Crystal & Symmetry & System & expt. & Functional & Remark & Result \\
\hline
monoclinic Y$_2$Hf$_4$Al$_3$C$_3$ & C2/c & - & - & r2SCAN meta-GGA & - & barycentre of the filled part of the C 2p band referenced to the Fermi energy -3.00 eV \\
alpha-Al$_2$O$_3$ & - & nearest-neighbor V$_{Al}$–F$_{O}$ pair & - & HSE06 hybrid DFT & v_Al can rearrange into a lower defect & pair binding energy (> 0 is attractive) for (F$_{O}$–V$_{Al}$)$^{×}$ from F$_{O}^{•}$ + V$_{Al}$′ 1.61 eV; pair binding energy (> 0 is attractive) for (F$_{O}$–V$_{Al}$)′ from F$_{O}^{•}$ + V$_{Al}$′′ 1.70 eV; pair binding energy (> 0 is attractive) for (F$_{O}$–V$_{Al}$)′′ from F$_{O}^{•}$ + V$_{Al}$′′′ 1.83 eV \\
orthorhombic Y$_5$Ge$_6$(110) surface & Cmmm & terminated by Ge over Y, Ge and Y & - & r2SCAN meta-GGA & - & azimuthally averaged tensile surface stress 2.1 N/m \\
orthorhombic Ca$_3$RhN$_3$ & Cmcm & - & - & r2SCAN meta-GGA & - & real part of the dielectric constant at a wavelength of 633 nm 7.9; ε″(633 nm) 4.5 \\
La2Rh5Ge4 & Fmmm & - & - & r2SCAN meta-GGA & - & interband part of Im ε(ω) at a photon energy of 0.5 eV 80; interband part of Im ε(ω) at a photon energy of 0.75 eV 47; interband part of Im ε(ω) at a photon energy of 1 eV 29; interband part of Im ε(ω) at a photon energy of 1.25 eV 19; interband part of Im ε(ω) at a photon energy of 1.5 eV 13; interband part of Im ε(ω) at a photon energy of 2 eV 15 \\
SrAg2PbCl6 & R-3 & -1.5% uniaxial strain along [1-100] & - & r2SCAN meta-GGA & - & atomic volume 29.2 A^3/atom \\
cubic AgTl$_2$AlF$_6$ & Fm$\bar{3}$m & - & - & r2SCAN meta-GGA & - & minimum optical phonon frequency ω$_{min}$ at the Γ point (imaginary modes negative) 33.58 cm^-1 \\
MnCoB2 & Amm2 & - & - & r2SCAN meta-GGA & - & Bader volume averaged over Mn sites 8.6 Å³; Bader volume averaged over Co sites 9.3 Å³; Bader volume averaged over B sites 7.5 Å³ \\
rhombohedral Sr$_3$GeN$_3$(10$\bar{1}$1) surface & R$\bar{3}$ & terminated by Sr over N & - & r2SCAN meta-GGA & - & azimuthally averaged tensile surface stress 0.6 N/m \\
tetragonal Zn$_2$GeO$_4$ & P4$_1$22 & - & Zn2GeO4 (R-3): density = 4.823 g/cm³, bulk modulus = 117.8 GPa (powder, 295 K, synchrotron X-ray diffraction in a diamond anvil cell) & r2SCAN meta-GGA & - & shear modulus G 77.8 GPa; E 205 GPa; Poisson's ratio (μ) 0.32; crystallographic density D$_x$ 6.11 g/cm³; bulk modulus 187 GPa; universal anisotropy index A^U 0.75 \\
tetragonal Na$_8$Sn & I4/mmm & - & - & r2SCAN meta-GGA & - & shear modulus G 4 GPa; E 10 GPa \\
monoclinic PrNbO$_4$ & C2/c & - & - & r2SCAN meta-GGA & 4f moments left out & magnetic moment per atom 0.00 μ_B/atom \\
As$_2$S$_2$Se & - & 2D sheet & - & optB86b-vdW & - & ionisation energy 5.76 eV \\
alpha-Ge$_3$N$_4$ & - & B$_{Ge}$ center (site 2 of 2), 1 in 12 & - & DFT (PBEsol) & - & substitution energy E$_{sub}$ 0.49 eV \\
orthorhombic BiSeCl & Pnma & - & - & r2SCAN+rVV10 & - & energy above hull (E$_{hull}$) 0.0 meV/atom; cohesive energy (E$_{coh}$) 3.01 eV atom⁻¹; crystallographic density D$_x$ 6.74 g/cm³; energy of formation including the spin-orbit interaction -0.723 eV atom⁻¹ \\
cubic ZrOSe & P2$_1$3 & at 600 K & - & r2SCAN meta-GGA & - & frequency at which the normalised accumulated lattice thermal conductivity for 100 nm crystallites reaches 50% 77 cm^-1; frequency at which the normalised accumulated lattice thermal conductivity for 100 nm crystallites reaches 90% 163 cm^-1 \\
SrIrSn2 & P21/m & - & - & r2SCAN meta-GGA & - & Bader volume averaged over Sr sites 20.1 Å³; Bader volume averaged over Ir sites 28.2 Å³; Bader volume averaged over Sn sites 27.7 Å³ \\
B1 YN & - & hole-type charge carriers & - & HSE06 + SOC & - & peak relaxation-time-normalized power factor at room temperature 11 ×10¹⁰ W/(m K² s); peak relaxation-time-normalized power factor at 600 K 36 ×10¹⁰ W/(m K² s); peak relaxation-time-normalized power factor at 900 K 84 ×10¹⁰ W/(m K² s) \\
tetragonal Co$_2$NiCuN & P4/mmm & - & - & r2SCAN meta-GGA & - & interband part of Im ε(ω) at a photon energy of 3 eV 9.9; interband part of Im ε(ω) at a photon energy of 5 eV 10 \\
orthorhombic Cu$_2$GeS$_3$ & Imm2 & +1% biaxial strain in the (001) plane & - & PET-OMat-S (machine-learned potential) & - & atomic volume 18.9 A^3/atom \\
hexagonal La$_3$(TeO$_6$)(BO$_3$) & P6$_3$ & electrons as charge carriers & - & HSE06 + SOC & - & peak relaxation-time-normalized power factor at room temperature 3.4 ×10¹⁰ W/(m K² s); peak relaxation-time-normalized power factor at 600 K 7.0 ×10¹⁰ W/(m K² s); peak relaxation-time-normalized power factor at 900 K 8.0 ×10¹⁰ W/(m K² s) \\
cubic FeRh$_6$Ir & Fm$\bar{3}$m & - & - & r2SCAN meta-GGA & - & C$_{abs}$/V of a small sphere in water (400–700 nm) 7.2 μm²/μm³; C$_{abs}$/V of a small sphere in water (700–1350 nm) 1.7 μm²/μm³ \\
amorphous 32.5Al$_2$O$_3$-31.8ZrO$_2$-27.8SrO-7.9HfO$_2$ (mol%) & - & - & - & r2SCAN meta-GGA & a learned potential made the glass & static dielectric constant ε$_0$ 12.4 \\
tetragonal Ba$_3$FeSbO$_7$ & I4mm & - & - & r2SCAN+U and HSE06 & - & total (electronic + ionic) dielectric constant 17.7 \\
HfTiAsP & P-6m2 & - & - & r2SCAN meta-GGA & - & ω$_p$ 2.55 eV; rms Fermi velocity ⟨v_F²⟩^(1/2) 3.67 ×10⁵ m/s; ρ$_0$ × λ 30.1 ×10⁻¹⁶ Ω m²; minimum plasma frequency 1.92 eV; maximum Drude plasma frequency 2.82 eV; product of resistivity and electron mean free path along the most favourable axis 25.7 ×10⁻¹⁶ Ω m² \\
triclinic Cu$_2$Zn$_2$Ge$_3$I$_{12}$ & P$\bar{1}$ & - & - & r2SCAN+rVV10 & - & shear modulus G 9 GPa; E 24 GPa \\
Ca$_{68}$Zr$_{20}$B$_7$Mg$_5$ metallic glass & - & - & - & r2SCAN meta-GGA & a learned potential made the glass; the alloy has partly unmixed; this method failed its lab check & total thermal conductivity at 600 K 12.6 W m⁻¹ K⁻¹ \\
monoclinic CaGd$_2$B$_{10}$O$_{19}$ & C2 & - & - & r2SCAN shifted to the HSE06 gap & - & long-wavelength limit of the optical refractive index n$_∞$ 1.64; electronic dielectric constant 2.67; real refractive index (589 nm) 1.64; birefringence in the long-wavelength limit 0.046; birefringence at 589 nm 0.048; reciprocal dispersive power 99 \\
triclinic C$_2$H$_{13}$NO$_{12}$Se$_2$U & P$\bar{1}$ & - & - & r2SCAN+rVV10 & - & Bader volume averaged over N sites 12.8 Å³; Bader volume averaged over H sites 3.7 Å³; Bader volume averaged over U sites 14.5 Å³; Bader volume averaged over C sites 9.2 Å³; Bader volume averaged over O sites 16.6 Å³; Bader volume averaged over Se sites 8.1 Å³ \\
monoclinic Ti$_5$N$_2$ & C2/c & - & - & r2SCAN meta-GGA & - & Ti 3d electron count per atom (filled states) 2.8; barycentre of the filled part of the Ti 3d band referenced to the Fermi energy -1.69 eV; N 2p electron count per atom (filled states) 4.2; barycentre of the filled part of the N 2p band referenced to the Fermi energy -5.18 eV \\
tetragonal FeNi$_6$Zn & P4/mmm & - & - & r2SCAN meta-GGA & - & elastic constant C$_{11}$ 274 GPa; elastic constant C$_{12}$ 159 GPa; elastic constant C$_{13}$ 168 GPa; elastic constant C$_{33}$ 268 GPa; elastic constant C$_{44}$ 138 GPa; elastic constant C$_{66}$ 137 GPa \\
rhombohedral NaSiB$_3$ & R$\bar{3}$m & - & - & r2SCAN meta-GGA & - & calculated E$_{gap}$ 2.84 eV \\